First-principles data

2H-LiTaS₂, temperature: 300 by Boltzmann equation in r2SCAN -> directionally averaged lattice thermal conductivity κ_L at room temperature from the r2SCAN phonon BTE 13.06 W/(m·K)
CoNiBe₆ (P4/mmm) by r²SCAN -> cohesive energy per atom 4.27 eV per atom, electronic density of states at the Fermi level N(E_F) 0.177 per eV per atom
KBrO₃ (potassium bromate) (R3m) by GGA-PBE -> volume per atom 19 Å^3/atom; vs measured: volume 16.95 Å³/atom (diffraction)
SrNpN₃ (Ibam) by r²SCAN -> static k value 40
RbAu₃Se₂ (P3̄m1) by HSE -> theoretical smallest direct band-gap energy E_g,dir 2.55 eV
Na3Cr2O4F (R3m) by GGA-PBE -> volume per atom 11 Å^3/atom
Sr5Sm2O8 (P-3m1) by HSE (remark: 4f levels left out) -> theoretical bandgap 5.0 eV
HgAsO3 (R3) by r²SCAN -> ΔH_f -1.0 eV per atom
AgFeSe₂ (Pmc2₁) by r²SCAN -> maximum eigenvalue of the hole effective-mass tensor 1.61 m_0, splitting between the top two valence bands at the VBM 0.57 eV, closest approach in energy of the next band to the lowest conduction band in the vicinity of the CBM 0.00 eV, closest approach in energy of the top valence band to the next lower band around the VBM 0.34 eV
Hf₂BiS (P6̄m2) by r²SCAN -> magnetization M 0.0 μ_B/atom
TiICl2 (C2/m), bands: r2scan, kelvin: 600 by r2SCAN+DMFT on the frontier bands at 600 K, paramagnetic -> paramagnetic DMFT energy gap in a low-energy model of the frontier bands 2.4 eV, persistent local magnetic moment along one axis in the paramagnetic state (frontier-band DMFT) 1 μB
CoSb3 (Im-3), Pt substituting for Co, 1 in 8 by r²SCAN -> total spin moment per cell 0.999 μB, maximum site-projected spin moment 0.254 μB
Ba₂InO₃Cl (P4/nmm) by r²SCAN -> D_calc 5.80 g cm⁻³, decomposition energy (negative if stable) -32 meV/atom, cohesive energy per atom 4.91 eV per atom
Na₂LiNi₃O₈ (R3̄m) by r2SCAN+U -> D_calc 4.02 g cm⁻³, decomposition energy (negative if stable) 85 meV/atom, electronic density of states at the Fermi level N(E_F) 0.32 per eV per atom
CsCl-type MgLa by GGA-PBEsol -> volume per atom 30 Å^3/atom; vs measured: volume 31.29 Å³/atom (diffraction)
MgNbPt (F-43m), wavelength: 633, thickness: 10 by PBE, for the best-conducting or the mean polarisation -> lowest plasmon energy ħω_p (highest-conductivity or averaged polarization) 13.76 eV